First-principles data

At the SevenNet-0 (machine-learned potential) level, Li2HgGeS3Se (space group P1) (P1-ordered, unlike-pair fraction 67%) shows a volume of 23 Å³/atom. According to r²SCAN+rVV10, C12H18Cd3N12O2S4 (space group P-1) has a volume of 11 Å³/atom. At the EAM (force field) level, PtPd2Au (space group P4/mmm) ((001) in-plane biaxial strain of +3%) shows a volume of 15 Å³/atom. At the rev-vdW-DF2 level, AgS2O5 (space group C2/c) shows a volume of 16 Å³/atom. At the MACE-MPA-0 (machine-learned potential) level, In2AsP (space group P4/mmm) (superlattice with 3/3 periodicity) shows a volume of 22 Å³/atom. According to HISS, W3Mn (space group Cmmm) (remark: doubtful) has a volume of 16 Å³/atom. According to DFT-PBEsol, Ru6Co6CuNi3 (space group Fmm2) has a volume of 12 Å³/atom. According to SevenNet-0+D3(BJ) (machine-learned potential), C12H30I4N2 (space group C2/m) (at 3 GPa) has a volume of 9 Å³/atom. When C12H30I4N2 (C2/m) at ambient pressure is measured, the volume is 11.72 Å³/atom (295 K, diffraction). At the DFT-PBEsol level, TlAlPAs (space group I4_1md) shows a volume of 20 Å³/atom. According to DFT-r2SCAN, Mn2CuAl3 (space group Cmmm) has a volume of 14 Å³/atom. According to DFT-r2SCAN, wurtzite-stannite Cu2MnSiS4 has a volume of 18 Å³/atom. According to r²SCAN+rVV10, C18H18N4O6 (space group P1) has a volume of 9 Å³/atom. Measurements on it find a volume of 9.54 Å³/atom (120 K, diffraction). According to DFT-r2SCAN, Ta2AgZn (space group Cmm2) has a volume of 17 Å³/atom. At the DFT (LDA) level, A15 Mo3Si (space group Pm-3n) shows a volume of 14 Å³/atom. Measurements on it find a volume of 14.61 Å³/atom (diffraction). At the r²SCAN+D3(BJ) level, SnP (space group P-3m1) shows a volume of 25 Å³/atom. According to EAM (force field), CoCu4Al7 (space group Cmm2) (at 8 GPa) has a volume of 14 Å³/atom. According to DFT-r2SCAN, Y2GaAs (space group Cmcm) has a volume of 25 Å³/atom. According to DFT-r2SCAN, TaRu6Ga5 (space group Cmmm) has a volume of 14 Å³/atom. At the r²SCAN+rVV10 level, KTlS4 (space group P1) shows a volume of 26 Å³/atom. According to r²SCAN+U+rVV10, CdMnCl4 (space group R-3m) has a volume of 24 Å³/atom. According to optB88-vdW, Pd5Cu3 (space group P4/mmm) has a volume of 14 Å³/atom. At the r²SCAN+U level, Ca8Cr7AsF40 (space group P-1) shows a volume of 14 Å³/atom. According to DFT-PBEsol, IrPdSi2 (space group Pmc2_1) has a volume of 14 Å³/atom. According to DFT-r2SCAN, Ti3SnO8 (space group P2) (+1.5% axial strain in the [100] direction) has a volume of 11 Å³/atom.